Experimentally, BP (F-43m) at ambient pressure has a band gap of 2.0 eV (300 K). With HSE06 hybrid DFT, we obtain for zinc blende BP (at 6 GPa) a calculated band gap of 2.03 eV.
With VASP (PBE), we obtain for Si-doped Ge(001) with −2% applied strain in Sb ambient (Δμ_Sb = −0.05 eV) a surface energy of 0.252 J/m², a clearing potential of -0.616 eV, a distance to a phase boundary of 0.57 eV and a segregation energy of 0.0525 eV.